When monoclinic Tl5Cu14Se10 (C2/m) is calculated with r²SCAN, the calculated SOC-corrected band gap is 0.00 eV.
When CuTaS2 (P63mc) is calculated with r²SCAN, the calculated SOC-corrected band gap is 0.00 eV.
When a random substitutional alloy of Cu2ZnSi0.875Ge0.125S4 (Pmn21) is calculated with HSE, the calculated SOC-corrected band gap is 2.42 eV and the calculated E_g bowing factor is 1.25 eV.
When monoclinic Pd2CuAu4 (C2/m) is calculated with r²SCAN, the calculated SOC-corrected band gap is 0.00 eV.
When tetragonal Ti5WSn2 (I4/mmm) is calculated with r²SCAN, the calculated SOC-corrected band gap is 0.00 eV.
When monoclinic Na4NiU3N8 (C2/m) is calculated with HSE, the calculated SOC-corrected band gap is 2.06 eV.
We ran HSE on tetragonal LaPd2SnBi (P4/nmm) and found that its calculated SOC-corrected band gap is 0.00 eV.
We ran r²SCAN on UAl3 (Pm-3m) and found that its calculated SOC-corrected band gap is 0.00 eV. As measured, it has a band gap of 0 eV (a metal, no gap).
When a random substitutional alloy of Ag0.75Cu0.25InSe2 (I-42d) is calculated with HSE, the calculated SOC-corrected band gap is 0.82 eV and the calculated E_g bowing factor is 0.15 eV.
We ran r²SCAN on cubic ScHfW4 (F-43m) and found that its calculated SOC-corrected band gap is 0.00 eV.
We ran r²SCAN on hexagonal Sc3NiGa3Sn2 (P-62m) and found that its calculated SOC-corrected band gap is 0.00 eV.
When triclinic RbAg2ReBr8 (P-1) is calculated with r2SCAN+rVV10, the calculated SOC-corrected band gap is 0.00 eV.
We ran r²SCAN on orthorhombic RhPtSn2 (Pmc21) and found that its calculated SOC-corrected band gap is 0.00 eV.
We ran r²SCAN on Ni4Pd15Pt (P4/mmm) and found that its calculated SOC-corrected band gap is 0.00 eV.
When Ti2TaV2B6 (Cmmm) is calculated with r²SCAN, the calculated SOC-corrected band gap is 0.00 eV.
When tetragonal Ni5GaSb (P4/mmm) is calculated with HSE, the calculated SOC-corrected band gap is 0.00 eV.
When BaAuAs (P-6m2) is calculated with HSE, the calculated SOC-corrected band gap is 0.00 eV.
We ran HSE on monoclinic Ba16TiOsW6O40 (Cm) and found that its calculated SOC-corrected band gap is 1.74 eV.
When monoclinic LiCdNp2O8 (C2/m) is calculated with r²SCAN, the calculated SOC-corrected band gap is 0.00 eV.
When hexagonal MgAuAs (P63mc) is calculated with HSE, the calculated SOC-corrected band gap is 0.00 eV.
When cubic BaMg3Ir (Pm-3m) is calculated with r²SCAN, the calculated SOC-corrected band gap is 0.00 eV.
We ran r²SCAN on tetragonal Ti5RhIr4 (P4/mmm) and found that its calculated SOC-corrected band gap is 0.00 eV.
When triclinic Sr12Ta7ReO32 (P1) is calculated with HSE, the calculated SOC-corrected band gap is 2.56 eV, the ρ_calc is 6.30 g cm⁻³ and the energy relative to the most stable decomposition products is 57 meV per atom.
We ran r²SCAN on tetragonal Ba2CaAu4Sn3 (P-4m2) and found that its calculated SOC-corrected band gap is 0.00 eV.